First-principles data

When GaAl2(PO4)3 [No. 5] is calculated with r2SCAN, the high-frequency dielectric constant ε∞ is 2.41, the ε_ion is 2.41, the refraction index is 1.55, the birefringence Δn is 0.015, the normal-incidence reflectivity from ε∞ is 0.047 and the electronic polarizability αe is 17.7 Å³ per formula unit.

We ran HSE06 on hexagonal CsCuCl3 [No. 178] and found that its high-frequency dielectric constant ε∞ is 3.14, its refraction index is 1.77, its birefringence Δn is 0.092, its normal-incidence reflectivity from ε∞ is 0.078 and its electronic polarizability αe is 13.1 Å³ per formula unit. Measurements on it find a refractive index of 1.885 (powder, at 589 nm, along c, grain immersion).

We ran HSE06 on Bi3SbSe6 [No. 11] and found that its high-frequency dielectric constant ε∞ is 13.8, its refraction index is 3.72, its birefringence Δn is 0.681, its normal-incidence reflectivity from ε∞ is 0.332 and its electronic polarizability αe is 56.6 Å³ per formula unit.

When ferroelectric LiNbO3 [No. 161] (at the r2SCAN+rVV10 geometry) is calculated with r2SCAN, the high-frequency dielectric constant ε∞ is 4.94. In experiments on it, the electronic permittivity is 4.5 (single crystal, at 1060 nm, square of refractive index at 1.06 um).

When Sr2GaWO6 [P21/c] is calculated with HSE06, the high-frequency dielectric constant ε∞ is 4.45, the refraction index is 2.11, the birefringence Δn is 0.031, the normal-incidence reflectivity from ε∞ is 0.127 and the electronic polarizability αe is 15.5 Å³ per formula unit.

We ran r2SCAN+rVV10 and HSE06 on SrBi5O9 [No. 1] and found that its high-frequency dielectric constant ε∞ is 5.68, its refraction index is 2.38, its birefringence Δn is 0.374, its normal-incidence reflectivity from ε∞ is 0.167, its electronic polarizability αe is 37.0 Å³ per formula unit and its highest infrared-active longitudinal optical mode frequency is 673 cm-1.

When NaBa3NbO6 [No. 167] is calculated with r2SCAN, the high-frequency dielectric constant ε∞ is 4.00, the ε_ion is 18.0, the refraction index is 2.00, the birefringence Δn is 0.063, the normal-incidence reflectivity from ε∞ is 0.111 and the electronic polarizability αe is 21.8 Å³ per formula unit.

When BiCuS [P1] is calculated with HSE06, the high-frequency dielectric constant ε∞ is 14.8, the refraction index is 3.85, the birefringence Δn is 0.889, the normal-incidence reflectivity from ε∞ is 0.345 and the electronic polarizability αe is 14.1 Å³ per formula unit.

When SrHfSi2O7 [No. 5] is calculated with HSE06, the high-frequency dielectric constant ε∞ is 3.01, the refraction index is 1.74, the birefringence Δn is 0.043, the normal-incidence reflectivity from ε∞ is 0.072 and the electronic polarizability αe is 13.5 Å³ per formula unit.

We ran HSE06 on NiPS4 [No. 2] and found that its high-frequency dielectric constant ε∞ is 5.44, its refraction index is 2.33, its birefringence Δn is 0.977, its normal-incidence reflectivity from ε∞ is 0.160 and its electronic polarizability αe is 20.6 Å³ per formula unit.

When TlHgCl3 [No. 62] is calculated with r2SCAN and r2SCAN+rVV10, the high-frequency dielectric constant ε∞ is 4.26, the ε_ion is 12.5, the refraction index is 2.06, the birefringence Δn is 0.105, the normal-incidence reflectivity from ε∞ is 0.120 and the electronic polarizability αe is 16.6 Å³ per formula unit.

We ran HSE06 on Na3IrH6 [No. 62] and found that its high-frequency dielectric constant ε∞ is 3.08, its refraction index is 1.76, its birefringence Δn is 0.027, its normal-incidence reflectivity from ε∞ is 0.075 and its electronic polarizability αe is 11.3 Å³ per formula unit.